Laboratory data

## Na2Al2Si3H4O12 (Fdd2, Z = 8, 293 K, diffraction)
Experimental results
unit cell volume: 2260 Å³, or 12.29 Å³ per atom

## H6C6Br3N (P21/m, Z = 2, 133 K, diffraction)
Experimental results
unit cell volume: 448.1 Å³, or 14.00 Å³ per atom

## CsCeS2 (R-3m, hexagonal axes, 12 atoms per cell)
Experimental results
unit cell volume: 377.9 Å³, or 31.49 Å³ per atom

## HgHOF (P212121, 16 atoms per cell, diffraction)
Experimental results
unit cell volume: 201.5 Å³, or 12.59 Å³ per atom

## FeH12C4SN2O4F3 (P-1, 54 atoms per cell, 293 K, diffraction)
Experimental results
unit cell volume: 471.2 Å³, or 8.73 Å³ per atom

## Co3O4 (spinel, Fd-3m, 56 atoms per cell)
Experimental results
unit cell volume: 528.1 Å³, or 9.43 Å³ per atom

## Ca4Al2O6Fe2P2 (42622 type, P4/nmm, 16 atoms per cell)
Experimental results
unit cell volume: 203.6 Å³, or 12.72 Å³ per atom

## VC (Fm-3m, 8 atoms per cell, diffraction)
Experimental results
unit cell volume: 73.14 Å³, or 9.14 Å³ per atom

## TbB6 (Pm-3m, Z = 1, 300 K, X-ray diffraction)
Experimental results
unit cell volume: 69.06 Å³, or 9.87 Å³ per atom

## HoB2 (AlB2 type, P6/mmm, Z = 1, high-pressure synthesis)
Experimental results
unit cell volume: 35.49 Å³, or 11.83 Å³ per atom

## Ge3N4 (α, P31c, 28 atoms per cell)
Experimental results
unit cell volume: 345 Å³, or 12.32 Å³ per atom

## BaDy2MnO5 (Pnma, 36 atoms per cell, diffraction)
Experimental results
unit cell volume: 511.9 Å³, or 14.22 Å³ per atom